Simulation summary

Task: estimate the HSE06 hybrid DFT result for tetragonal lead zirconium titanium oxide (Pb₂ZrTiO₆) [I4mm].
Answer: volume per atom 13.6 Å^3/atom

Task: estimate the r2SCAN+rVV10 result for NbTe [Pmmn] (no spin).
Answer: volume per atom 21.2 Å^3/atom

Q: What does r2SCAN meta-GGA give for hexagonal intermetallic SrPt₃Tl₂ [P6/mmm]?
A: The volume per atom is 21.7 Å^3/atom.

Q: What does PET-OMAD-S+D3(BJ) (machine-learned potential) give for gallium phosphide (GaP) (biaxially strained by +1% in the (001) plane)?
A: The volume per atom is 19.7 Å^3/atom.
Measurements on unstrained GaP (F-43m) find a volume of 20.24 Å³/atom (diffraction).

Q: What does r2SCAN+rVV10 give for rhombohedral Sc₂CS [R3̄m]?
A: The volume per atom is 15.1 Å^3/atom.

Task: estimate the r2SCAN meta-GGA result for tetragonal intermetallic HfTa₇WCu [P4/nmm].
Answer: volume per atom 17.5 Å^3/atom

Task: estimate the r2SCAN+rVV10 result for monoclinic Ba₃CaP₂Br₂ [Cm].
Answer: volume per atom 34.3 Å^3/atom

Task: estimate the AM05 result for zinc-blende ZnSe [F-43m].
Answer: volume per atom 22.6 Å^3/atom
Experiment gives it a volume of 22.76 Å³/atom (diffraction).

Task: estimate the PBEsol+D3 result for rhombohedral CdHgSTe [R3m].
Answer: volume per atom 28.1 Å^3/atom

Q: What does DFT (PBE) give for O3-NaRhO₂?
A: The volume per atom is 11.3 Å^3/atom.
As measured, NaRhO2 (R-3m) has a volume of 10.75 Å³/atom (diffraction).

Task: estimate the r2SCAN+U result for monoclinic LiAg₂BiNiO₅ [C2/m].
Answer: volume per atom 13.4 Å^3/atom

Task: estimate the r2SCAN meta-GGA result for orthorhombic Na₂MgSiO₄ [Pna2₁].
Answer: volume per atom 12.7 Å^3/atom
In the lab, Na2MgSiO4 (Pna21) shows a volume of 12.63 Å³/atom (293 K, diffraction).